DFT results

Task: estimate the DFT-r2SCAN result for SiO2 [P21/c] (+0.75% biaxial strain in the (100) plane).
Answer: volume 14.8 Å³/atom
As measured, unstrained SiO2 (P3221) has a volume of 12.58 Å³/atom (298 K, diffraction).